compound  space group  functional  result  experimental value
La3Al2Si4  C2/m, no. 12  DFT (r2SCAN)  energy above the convex hull 35 meV atom⁻¹; atomization energy per atom 4.88 eV per atom; density of states at the Fermi level 0.53 per eV per atom; bare electronic specific heat coefficient γ 11.34 mJ/(mol K²); density 4.76 g/cm³  -
YAg2Ga2  P4/nmm, no. 129  DFT (r2SCAN)  energy above the convex hull 115 meV atom⁻¹; atomization energy per atom 3.46 eV per atom; density of states at the Fermi level 0.47 per eV per atom; bare electronic specific heat coefficient γ 5.50 mJ/(mol K²); density 7.50 g/cm³  -
RbLiUTe3  P21/m  r2SCAN+rVV10  energy above the convex hull 27 meV atom⁻¹; atomization energy per atom 3.82 eV per atom; density of states at the Fermi level 0.52 per eV per atom; bare electronic specific heat coefficient γ 7.38 mJ/(mol K²); density 5.50 g/cm³; energy of formation including the spin-orbit interaction -1.158 eV per atom  -
Mg5RhIn2  I4/mmm, no. 139  DFT (r2SCAN)  energy above the convex hull 90 meV atom⁻¹; atomization energy per atom 2.54 eV per atom; density of states at the Fermi level 0.32 per eV per atom; bare electronic specific heat coefficient γ 6.08 mJ/(mol K²); density 4.74 g/cm³  -
Ni3PtO6  R3, no. 146  r2SCAN+U  energy above the convex hull 17 meV atom⁻¹; density of states at the Fermi level 0.17 per eV per atom; bare electronic specific heat coefficient γ 4.1 mJ/(mol K²); density 7.84 g/cm³; energy of formation including the spin-orbit interaction -0.959 eV per atom  -
Sc3PtSi3  C2/m, no. 12  DFT (r2SCAN)  energy above the convex hull 27 meV atom⁻¹; atomization energy per atom 5.57 eV per atom; density of states at the Fermi level 0.41 per eV per atom; bare electronic specific heat coefficient γ 6.72 mJ/(mol K²); density 5.60 g/cm³; energy of formation including the spin-orbit interaction -1.026 eV per atom  -
Ba2Zn6Sn3  P-62m  DFT (r2SCAN)  energy above the convex hull 82 meV atom⁻¹; atomization energy per atom 2.40 eV per atom; density of states at the Fermi level 0.24 per eV per atom; bare electronic specific heat coefficient γ 6.2 mJ/(mol K²); density 6.28 g/cm³; energy of formation including the spin-orbit interaction -0.338 eV per atom  -
MnCo3Ga4  P4/mmm, no. 123  DFT (r2SCAN)  energy above the convex hull 39 meV atom⁻¹; atomization energy per atom 3.78 eV per atom; density of states at the Fermi level 0.36 per eV per atom; bare electronic specific heat coefficient γ 6.80 mJ/(mol K²); density 8.70 g/cm³  -
KOs2O6  P-1  DFT (r2SCAN)  energy above the convex hull 0.0 meV atom⁻¹; atomization energy per atom 5.13 eV per atom; density of states at the Fermi level 0.28 per eV per atom; bare electronic specific heat coefficient γ 5.85 mJ/(mol K²); density 7.70 g/cm³; energy of formation including the spin-orbit interaction -1.343 eV per atom  KOs2O6 (Fd-3m): Sommerfeld coefficient = 70.02 mJ/(mol K²) (by heat-relaxation calorimetry, on a single crystal)
Cs2SnAs  Pbcm, no. 57  r2SCAN+rVV10  energy above the convex hull 0.0 meV atom⁻¹; atomization energy per atom 2.60 eV per atom; density of states at the Fermi level 0.11 per eV per atom; bare electronic specific heat coefficient γ 1.08 mJ/(mol K²); density 5.04 g/cm³; energy of formation including the spin-orbit interaction -0.575 eV per atom  -
SrInSnBi  Pmmm, no. 47  r2SCAN+rVV10  energy above the convex hull 79 meV atom⁻¹; atomization energy per atom 3.12 eV per atom; density of states at the Fermi level 0.40 per eV per atom; bare electronic specific heat coefficient γ 3.80 mJ/(mol K²); density 7.51 g/cm³; energy of formation including the spin-orbit interaction -0.470 eV per atom  -
YNbNi  Pmmn, no. 59  DFT (r2SCAN)  energy above the convex hull 87 meV atom⁻¹; atomization energy per atom 5.23 eV per atom; density of states at the Fermi level 0.73 per eV per atom; bare electronic specific heat coefficient γ 5.16 mJ/(mol K²); density 6.86 g/cm³  -
Y5ScCu6  Immm, no. 71  DFT (r2SCAN)  energy above the convex hull 27 meV atom⁻¹; atomization energy per atom 4.22 eV per atom; density of states at the Fermi level 0.54 per eV per atom; bare electronic specific heat coefficient γ 15.4 mJ/(mol K²); density 5.99 g/cm³  -
V2MoTe6  C2/m, no. 12  r2SCAN+rVV10  energy above the convex hull 117 meV atom⁻¹; atomization energy per atom 3.78 eV per atom; density of states at the Fermi level 0.34 per eV per atom; bare electronic specific heat coefficient γ 7.29 mJ/(mol K²); density 6.92 g/cm³; energy of formation including the spin-orbit interaction -0.346 eV per atom  -
Au5In2  C2/m, no. 12  DFT (r2SCAN)  energy above the convex hull 29 meV atom⁻¹; atomization energy per atom 3.26 eV per atom; density of states at the Fermi level 0.29 per eV per atom; bare electronic specific heat coefficient γ 4.76 mJ/(mol K²); density 14.75 g/cm³; energy of formation including the spin-orbit interaction -0.133 eV per atom  -
NaSbPo2  C2/c, no. 15  r2SCAN+rVV10  energy above the convex hull 7 meV atom⁻¹; atomization energy per atom 2.58 eV per atom; density of states at the Fermi level 0.015 per eV per atom; bare electronic specific heat coefficient γ 0.16 mJ/(mol K²); density 6.86 g/cm³; energy of formation including the spin-orbit interaction -0.325 eV per atom  -
Bi2Cu2ThO4Te2  I4/mmm, no. 139  DFT (r2SCAN)  energy above the convex hull 38 meV atom⁻¹; atomization energy per atom 4.67 eV per atom; density of states at the Fermi level 0.009 per eV per atom; bare electronic specific heat coefficient γ 0.2 mJ/(mol K²); density 9.08 g/cm³; energy of formation including the spin-orbit interaction -1.483 eV per atom  -
Pd8GaSi2  C2/m, no. 12  DFT (r2SCAN)  energy above the convex hull 34 meV atom⁻¹; atomization energy per atom 4.67 eV per atom; density of states at the Fermi level 0.37 per eV per atom; bare electronic specific heat coefficient γ 9.6 mJ/(mol K²); density 10.09 g/cm³  -
HfMo2Ga2  P4/mbm  DFT (r2SCAN)  energy above the convex hull 90 meV atom⁻¹; atomization energy per atom 4.95 eV per atom; density of states at the Fermi level 0.37 per eV per atom; bare electronic specific heat coefficient γ 4.30 mJ/(mol K²); density 10.47 g/cm³; energy of formation including the spin-orbit interaction -0.294 eV per atom  -
Ti2Ru  Cmcm, no. 63  DFT (r2SCAN)  energy above the convex hull 1 meV atom⁻¹; atomization energy per atom 5.80 eV per atom; density of states at the Fermi level 0.73 per eV per atom; bare electronic specific heat coefficient γ 5.19 mJ/(mol K²); density 7.17 g/cm³  -
BaCu4As2  R-3m, no. 166  DFT (r2SCAN)  energy above the convex hull 47 meV atom⁻¹; atomization energy per atom 3.73 eV per atom; density of states at the Fermi level 0.22 per eV per atom; bare electronic specific heat coefficient γ 3.71 mJ/(mol K²); density 7.18 g/cm³  -
Rb4AsBr  C2/c, no. 15  r2SCAN+rVV10  energy above the convex hull 37 meV atom⁻¹; atomization energy per atom 2.22 eV per atom; density of states at the Fermi level 0.04 per eV per atom; bare electronic specific heat coefficient γ 0.54 mJ/(mol K²); density 3.04 g/cm³  -
SrScB12  P4/mmm  DFT (r2SCAN)  energy above the convex hull 72 meV atom⁻¹; atomization energy per atom 6.11 eV per atom; density of states at the Fermi level 0.10 per eV per atom; bare electronic specific heat coefficient γ 3.2 mJ/(mol K²); density 3.11 g/cm³  -
CsNiFe2Cl8  C2/m, no. 12  r2SCAN+U+rVV10  energy above the convex hull 99 meV atom⁻¹; density of states at the Fermi level 0.66 per eV per atom; bare electronic specific heat coefficient γ 18.7 mJ/(mol K²); density 3.02 g/cm³  -